compound & space group & method & remark & result & observed \\
\hline
orthorhombic Nd$_{2}$Co$_{2}$Al & Immm & r²SCAN & 4f moments left out & largest atomic moment 1.51 μB; magnetisation 0.26 T; size of the spin polarisation at Fermi level 8 %; lead of parallel spins over the best other order 6 meV per magnetic atom & - \\
GdWC2 & Pnma & r²SCAN & the magnetic order is undecided & largest atomic moment 6.92 μB; magnetisation 0.00 T; size of the spin polarisation at Fermi level 0.00 %; lead of parallel spins over the best other order -7 meV per magnetic atom & - \\
Te2 V1 Zn1 & C2 & r2SCAN+rVV10 & - & largest atomic moment 2.55 μB; magnetisation 0.30 T; lead of parallel spins over the best other order 15 meV per magnetic atom & - \\
Chevrel phase LiMo6Se8 & R-3 & r²SCAN & the magnetic order is undecided & largest atomic moment 0.05 μB; magnetisation 0.02 T; size of the spin polarisation at Fermi level 10 %; lead of parallel spins over the best other order 0.0 meV per magnetic atom & - \\
orthorhombic CuPd$_{4}$O$_{5}$ & Ama2 & r2SCAN+U & - & largest atomic moment 0.62 μB; magnetisation 0.00 T; lead of parallel spins over the best other order -6 meV per magnetic atom & - \\
CeZrSb & I4/mmm & r²SCAN & - & largest atomic moment 1.22 μB; magnetisation 0.00 T; size of the spin polarisation at Fermi level 0.00 %; lead of parallel spins over the best other order -9 meV per magnetic atom & - \\
cubic Fe$_{3}$Ni$_{13}$ & Im$\bar{3}$m & r²SCAN & - & largest atomic moment 3.16 μB; magnetisation 1.25 T; size of the spin polarisation at Fermi level 61 %; lead of parallel spins over the best other order 66 meV per magnetic atom & - \\
Ca4Fe14O25 & R32 & r2SCANh & the magnetic order is undecided & largest atomic moment 3.96 μB; magnetisation 0.48 T; lead of parallel spins over the best other order -181 meV per magnetic atom & - \\
La3GaN & Cmcm & r²SCAN & the magnetic order is undecided & largest atomic moment 0.10 μB; magnetisation 0.08 T; size of the spin polarisation at Fermi level 28 % & - \\
cubic Ca$_{4}$Ru$_{6}$O$_{19}$ & I23 & r²SCAN & - & largest atomic moment 1.34 μB; magnetisation 0.00 T; lead of parallel spins over the best other order -164 meV per magnetic atom & - \\
rhombohedral RbRuF$_{6}$ (rubidium hexafluororuthenate(V)) & R$\bar{3}$m & r²SCAN & - & largest atomic moment 1.63 μB; magnetisation 0.00 T; lead of parallel spins over the best other order -2 meV per magnetic atom & - \\
CaMn4C3 & P4/mmm & r²SCAN & the magnetic order is undecided & largest atomic moment 1.92 μB; magnetisation 1.03 T; size of the spin polarisation at Fermi level 12 %; lead of parallel spins over the best other order 2 meV per magnetic atom & - \\
CaSc2Ni & Pmc21 & r²SCAN & - & largest atomic moment 0.07 μB; magnetisation 0.01 T; size of the spin polarisation at Fermi level 3 % & - \\
orthorhombic NiSeO$_{3}$ (nickel selenite) & Pnma & r2SCAN+U & - & largest atomic moment 1.71 μB; magnetisation 0.00 T; lead of parallel spins over the best other order -19 meV per magnetic atom & ordered moment = 2.11 μB (for Ni, 2.3 K, neutron powder diffraction) \\
trigonal RaNi$_{2}$F$_{6}$ & P$\bar{3}$1m & r2SCAN+U & the magnetic order is undecided & largest atomic moment 1.75 μB; magnetisation 0.00 T; lead of parallel spins over the best other order 0.0 meV per magnetic atom & - \\
monoclinic Cu$_{2}$PdO$_{3}$ & C2/c & r2SCAN+U & - & largest atomic moment 0.64 μB; magnetisation 0.00 T; lead of parallel spins over the best other order -21 meV per magnetic atom & - \\